Experiment gives CaPtAl (Pnma) a volume of 19.82 Å³/atom (293 K, diffraction). When CaPtAl (P4/nmm) is calculated with HSE06, the volume is 21.3 Å3/atom.
We ran PBEsol on Co4ZrHf2Ge2Si2 (Immm) and found that its volume is 13.9 Å3/atom.
We ran PBEsol on Fe2Zr2Ta3 (C2/m) and found that its volume is 17.0 Å3/atom.
We ran SevenNet-l3i5 (machine-learned potential) on AuY8 (P-62m) and found that its volume is 30.9 Å3/atom.
When In5PSb4 (I-4) (at 3 GPa) is calculated with HSE06, the volume is 31.1 Å3/atom.
We ran r2SCAN+rVV10 on CuNbSiSb (P4/nmm) and found that its volume is 17.6 Å3/atom.
When NiSnBiSb (Pm) is calculated with MACE-MPA-0 (machine-learned potential), the volume is 30.2 Å3/atom.
In the lab, unstrained TaS2 (Fmm2) shows a volume of 35.06 Å³/atom (diffraction). We ran rev-vdW-DF2 on 1T-TaS2 (P-3m1) (uniaxially strained by -2.25% along [11-20]) and found that its volume is 18.8 Å3/atom.
We ran r²SCAN on Zn3NiHf2 (Pmm2) and found that its volume is 15.9 Å3/atom.
We ran PET-MAD-S 1.6 (machine-learned potential) on SnBi3AsS7 (Cm) and found that its volume is 26.0 Å3/atom.
In experiments on FePO4 (P3121), the volume is 13.94 Å³/atom (diffraction). When FePO4 (I41/amd) is calculated with r2SCAN+U, the volume is 9.8 Å3/atom.
When Tc2NiO8 (P-3m1) is calculated with r2SCAN+U+rVV10, the volume is 14.9 Å3/atom.
We ran r²SCAN on Fe2CoAl (F-43m) and found that its volume is 11.7 Å3/atom.
When K2HSI (P21/m) is calculated with PET-MAD-S 1.6 (machine-learned potential), the volume is 31.5 Å3/atom.
When Y3C2 (R-3m) (under 0.5 GPa) is calculated with r²SCAN, the volume is 21.3 Å3/atom.
In the lab, unstrained SnPd (Pnma) shows a volume of 18.74 Å³/atom (diffraction). When orthorhombic SnPd (uniaxially strained by +1.5% along [100]) is calculated with PBEsol, the volume is 19.0 Å3/atom.
When SnPtMg (F-43m) is calculated with r²SCAN, the volume is 20.8 Å3/atom.
When FeSrKCl5 (C2/c) is calculated with r2SCAN+U+rVV10, the volume is 30.6 Å3/atom.
When Ga2Fe5Si (I4/mmm) is calculated with r²SCAN, the volume is 12.2 Å3/atom.
We ran MS0 on AlPt7 (Fm-3m) and found that its volume is 14.5 Å3/atom.
We ran r²SCAN on Ba4SbBr5 (Immm) and found that its volume is 42.5 Å3/atom.
Measurements on unstrained SrRuO3 (Pnma) find a volume of 12.08 Å³/atom (diffraction). We ran r²SCAN on SrRuO3 (I4/mcm) (+2% uniaxial strain along [001]) and found that its volume is 12.2 Å3/atom.
When MnCo (Pmma) (at 8 GPa) is calculated with PET-OMAD-S (machine-learned potential), the volume is 9.7 Å3/atom.
When Pu3TlCs2O12 (C2/m) is calculated with r2SCAN+U, the volume is 18.1 Å3/atom.
When Y6PN2S2 (C2/m) is calculated with r²SCAN, the volume is 20.1 Å3/atom.
When YSeF (P21/m) is measured, the volume is 21.41 Å³/atom (diffraction). When 4M-YSeF is calculated with r²SCAN, the volume is 21.4 Å3/atom.
We ran r2SCAN+U on V2SiO4 (Pnma) and found that its volume is 11.1 Å3/atom.
As measured, YSe (Fm-3m) has a volume of 23.19 Å³/atom (diffraction). When YSe (Pm-3m) is calculated with PBEsol (remark: doubtful), the volume is 21.4 Å3/atom.
We ran r²SCAN on CaV3O8 (P21/m) and found that its volume is 12.4 Å3/atom.
When Pb4ZnS5 (R-3m) is calculated with r²SCAN, the volume is 24.3 Å3/atom.
When Al5Fe (P-62m) is calculated with SevenNet-0 (machine-learned potential), the volume is 14.4 Å3/atom.
We ran r²SCAN on IrUSi3 (I4mm) and found that its volume is 17.1 Å3/atom.